NbMoAgAl₅ in Pmm2 / hybrid DFT (HSE06) / volume: 15.6 Å³ per atom
TiVC in P3m1 / DFT (r2SCAN) / volume: 11.9 Å³ per atom
KBaAgHfS₄ in P4̄2c / MACE-MPA-0 (machine-learned potential) / volume: 28.8 Å³ per atom
Nb₃SeBr₇ in P3m1 / r2SCAN+rVV10 / volume: 25.8 Å³ per atom
ZrRuPdSi₂ in I4̄m2 / DFT (PBEsol) / volume: 15.3 Å³ per atom
TaNb2Mo3 in P2/m, -1.5% biaxial strain in the (001) plane / DFT (PBEsol) / volume: 16.1 Å³ per atom
KTl₃Zn₂B₄O₁₀ in P1̄ / DFT (r2SCAN) / volume: 15.3 Å³ per atom
Ga8P3Sb5 in P3m1 / DFT (PBEsol) / volume: 25.2 Å³ per atom
RbLiTiF₆ in P312 / DFT (PBEsol) / volume: 15.8 Å³ per atom
β-SrCN2 in R-3m / DFT (r2SCAN) / volume: 17.2 Å³ per atom [experiment: volume 17.12 Å³/atom (293 K, diffraction)]
Cd₂SnPbGe₂P₂As₂ in P1, (100)-plane biaxial strain: -0.8% / hybrid DFT (HSE06) / volume: 24.2 Å³ per atom
MgAg₄Bi in F4̄3m / DFT (r2SCAN) / volume: 20.4 Å³ per atom
γ-ZrH in P42/mmc, -0.8% biaxial strain in the (001) plane / rSCAN / volume: 13.0 Å³ per atom [experiment: unstrained ZrH (P42/mmc): volume 13.01 Å³/atom (diffraction)]
ScAl4P3Se3 in Pmm2 / r2SCAN+D3(BJ)-ATM / volume: 23.5 Å³ per atom
ScTi2Zn6 in P6/mmm / DFT (r2SCAN) / volume: 15.6 Å³ per atom
Hf₃MnPd₁₂ in P4/mmm / MACE-MPA-0 (machine-learned potential) / volume: 16.0 Å³ per atom
MoP in P6₃/mmc / PET-OMat-S (machine-learned potential) / volume: 14.5 Å³ per atom [experiment: MoP (P-6m2): volume 14.35 Å³/atom (diffraction)]
Pr₄TmPb₃Ge in Cmc2₁ / DFT (r2SCAN) / volume: 30.9 Å³ per atom
Ca₂ScPd₃ in P4/mmm / DFT (r2SCAN) / volume: 20.3 Å³ per atom
La8Ir5Ag in I-4 / DFT (r2SCAN) / volume: 26.7 Å³ per atom
PbO in Fm-3m / PBEsol+D3(BJ) / volume: 16.8 Å³ per atom [experiment: PbO (P4/nmm): volume 19.83 Å³/atom (295 K, diffraction)]
GaAl₃P₂Sb₂ in Cm / PET-OMat-S (machine-learned potential) / volume: 25.1 Å³ per atom
La₃Zn₂Ge in P3̄m1 / DFT (r2SCAN) / volume: 26.5 Å³ per atom
MnS₂ in R3̄m, (0001)-plane biaxial strain: +1.2% / rVV10 / volume: 20.2 Å³ per atom [experiment: unstrained MnS2 (Pa-3): volume 18.76 Å³/atom (diffraction)]